Simulation summary

According to GGA-PBEsol, a Zn_{Fe} center in epsilon-elemental iron (1 in 36) (remark: doubtful: the run may have ended in a false, metastable or unconverged electronic or spin state) has a spin polarization near EF of 1.56 %, a total spin moment per cell of 3.072 Bohr magnetons and a maximum spin magnetic moment on a single atom of 1.052 Bohr magnetons.

At the SOGGA11 level, tetragonal Al₂Co₂SiGe (space group P4mm) (1 + 1 superlattice) shows a spin polarization near EF of 7.64 %.

According to DFT-LDA, L12 trinickel aluminide (remark: doubtful: the smearing may have much effect on the result) has a spin polarization near EF of -15.22 % and a maximum spin magnetic moment on a single atom of 0.119 Bohr magnetons. In the lab, it shows an ordered moment of 0.075 μB (cubic Cu3Au type (L1_2), for Ni, magnetisation).

According to GGA-PBEsol, a neutral V_{Co} center in tetragonal Zn₂CoMn (space group P4mm) (32-atom cell) has a spin polarization near EF of -16.04 %.